DFT results

At the PBEsol+DMFT level, B8NbV [C2/m] (12 GPa) shows a max. long-lived d moment (PM state) of 0.211 Bohr magnetons, a highest instantaneous on-site magnetic moment of the d electrons of 1.765 Bohr magnetons and a m*/m_band of 1.141.
At the r²SCAN+rVV10 level, BFS [P21/m] shows an effective electron mass in the b direction of 0.18 mₑ, an electron mass in a direction 7° away from the perpendicular to the b–c plane of 2.9 mₑ and a me* at 7° from c of 16 mₑ.
At the r2SCAN meta-GGA level, La3NiSi3 [Imm2] shows a K0 of 70 GPa.
At the r²SCAN shifted to the HSE06 gap level, CaMg2CrN4 [Pmn21] shows a refractive index extrapolated to infinite wavelength of 2.41, an optical dielectric constant of 5.80, a RI at 589 nm of 2.60, a long-wavelength birefringence of 0.026, a Δn(589 nm) of 0.036 and an Abbe coefficient of 7.8.
Experiment gives Li2CoW2O8 (P-1) a volume of 10.49 Å³/atom (diffraction). According to r²SCAN+U, Li2CoW2O8 [P-1] has a volume of 10 Å³ per atom.
At the r²SCAN+rVV10 level, C16H12N2O4PbS [P-1] shows a C11 of 19.9 GPa, a C12 of 13.9 GPa, a C13 of 12.7 GPa, a C22 of 35.2 GPa, a C23 of 15.6 GPa and a C33 of 37.9 GPa.
According to r2SCAN meta-GGA, OSe3Te [P1] ((010) plane strained biaxially by +2%) has a volume of 28 Å³ per atom.
At the HSE06 hybrid DFT level, BrO4PbTc [C2/m] shows a theoretical smallest valence-to-conduction band separation at the same k-point of 2.76 eV, a theoretical band-gap energy (incl. SOC) of 2.61 eV and a theoretical lowest direct energy gap with spin–orbit effects of 2.69 eV.
According to r2SCAN meta-GGA, CaGa2RhZn [I-4m2] has a resistivity–mean free path product along the worst axis of 14.3 ×10⁻¹⁶ Ω m².
According to r2SCAN meta-GGA, As3CaRh6Si [P-6m2] has a Vzz(As) of 5.24 ×10²¹ V/m², a ηQ(As) of 1, an As NQCC (absolute value) of 39.4 MHz and a highest NQR transition frequency for As of 22.7 MHz.
According to derived from AMSET without the carriers' screening of phonons (r²SCAN's bands fitted to HSE06's, with spin-orbit coupling), and from the phonons' Boltzmann equation (r²SCAN), MgN2Zr [I41/amd] has a maximum p-type thermoelectric figure of merit at 600 K (κL scaled from 300 K) of 0.102.
At the HSE06 hybrid DFT level, the random-alloy phase of Ba0.5Sr1.5In2O5 [Ima2] shows a theoretical bandgap of 2.3 eV.
According to r2SCAN meta-GGA, Mn3Se8Ti3 [R-3m] has a maximum local spin magnetic moment μ_spin within a sphere of 4.27 Bohr magnetons.
According to r2SCAN meta-GGA, Cr2FeS3Se [Cm] (at T = 600 K) has a phonon thermal conductivity along the a axis of 1.1 W m-1 K-1, a LTC along the b-axis of 2.0 W m-1 K-1 and a lattice part of the thermal conductivity along c of 1.6 W m-1 K-1.
At the r²SCAN with HSE06 band edges level, a missing Al atom (VAl) in AlGa2N3 [Imm2] shows a (0/-) CTL above the VBM of 1.85 eV, a (0/-) CTL below the CBM of 1.92 eV, a (2-/3-) CTL above the VBM of 2.97 eV and a (2-/3-) CTL below the CBM of 0.80 eV.
According to r2SCAN meta-GGA, Ba2Rh2Sn [C2/c] has a Vzz(Sn) of -4.40 ×10²¹ V/m² and a ηQ(Sn) of 0.44.
According to DFT (PBEsol), Ga4HfSb4Sc3 [I4mm] has an average DOS within approximately ±0.4 eV of the Fermi level of 0.439 states/eV per atom.
At the DFT-LDA level, SbScSe3 [P21/m] shows a volume of 25 Å³ per atom.
According to r²SCAN+rVV10, Rb6NbI12 [R-3] has an average partial charge on rubidium by Bader partitioning of 0.83 e, an average partial charge on niobium by Bader partitioning of 1.81 e and an average partial charge on iodine by Bader partitioning of -0.57 e.
In the lab, Ba2YTaO6 (Fm-3m) shows a band gap of 4.6 eV (powder, diffuse reflectance). According to DFT (PBE), Ba2YTaO6 [Fm-3m] has a theoretical bandgap of 3.5 eV.
According to r2SCAN meta-GGA, Au3Ir3La8N [R-3m] has an absorption cross section per unit volume of a small sphere in water from 400 to 700 nm of 20 μm²/μm³ and an absorption cross section per unit volume of a small sphere in water from 700 to 1350 nm of 7.7 μm²/μm³.
According to perturbation theory (r²SCAN), C3Sc4 [I-43d] (temperature: 900, bands: hse06, carriers: electrons, doping: 19) has an electronic dielectric constant supplied to AMSET of 16.5.
At the HSE06 + SOC level, AuPbY [F-43m] shows an intrinsic Seebeck coefficient at room temperature with DOS scattering of 54 uV/K, an intrinsic Seebeck coefficient at 600 K with DOS scattering of 41 uV/K and an intrinsic Seebeck coefficient at 900 K with DOS scattering of 31 uV/K.
At the DFT (PBEsol) level, a neutral missing Se atom (VSe) (site 2 of 6) in Ge8SSe6Te [P1] (calculated in a cell of 32 atoms) shows a mean radial shift ⟨Δr⟩ of the defect's first neighbours (negative if inward) of -0.074 Å and a maximum atomic displacement in the host lattice of 0.497 Å.